DFT results

HSE06 + SOC run on β-diboron trioxide, electron transport finished: Seebeck coefficient at 600 K (doping 1e+18 per cm³) = -566 μV/K, Seebeck coefficient at 600 K (doping 1e+19 per cm³) = -371 μV/K, Seebeck coefficient at 600 K (doping 1e+20 per cm³) = -207 μV/K, Seebeck coefficient at 600 K (doping 1e+21 per cm³) = -132 μV/K
HSE run on TaPd3 in Pmmn, (100) surface, 4.5 Å film finished: calculated band gap = 0.00 eV
HSE run on Ti3Cu2 in I4/mmm finished: lowest optical phonon at the zone centre (negative if imaginary) = 154.8 cm⁻¹
r²SCAN run on Fe5Ni3 in Fmmm finished: mean interband ε2 from 800 to 2500 nm = 27
PBEsol+U run on Tm5Re2O12 in C2/m finished: static dielectric constant = 16.4
r²SCAN run on ferroelectric LiNbO3 in R3c (remark: on the structure from r²SCAN, of the electrons alone, at long wavelengths) finished: birefringence = 0.0574 [experimental value: size of the birefringence 0.09 (single crystal, at 589 nm)]
HSE run on CuZr2 in C2/m finished: volume = 19.6 Å³ per atom [experimental value: CuZr2 (I4/mmm): volume 19.33 Å³/atom (diffraction)]
HSE06+D3 run on gallium monoarsenide finished: calculated band gap = 1.61 eV [experimental value: band gap 1.43 eV (sphalerite, at Γ)]
DFT-LDA run on InSb3Al4N8 in R3m finished: density of states within about 0.4 eV of the Fermi level = 0.253 states/eV per atom
HSE run on NiSn in P63/mmc, lattice fixed to that of PtSn finished: calculated band gap = 0.00 eV
HSE run on Rb2PtHgH6 in P-3m1 finished: calculated least direct gap = 2.95 eV, calculated band gap with spin-orbit coupling = 2.81 eV, calculated least direct gap with spin-orbit coupling = 2.86 eV
HSE run on TiMnTe4 in P-3m1 finished: largest spin moment on one atom = 3.793 μB
r²SCAN run on Mn2GaS4 in Fd-3m finished: interband ε2 (3 eV) = 4.3, interband ε2 (5 eV) = 7.4
r²SCAN run on La2ScN3 in C2/m finished: net magnetic moment = 0.00 μB per atom
r²SCAN run on LiBaNpF8 in P1, Np-237 Moessbauer spectrometry finished: isomer shift against NpAl2 (Np) = -38 mm/s
r2SCAN with HSE06 band edges run on HfN contact on GaN(0001) (remark: this method failed its lab check) finished: electron barrier = 0.65 eV, hole barrier = 2.50 eV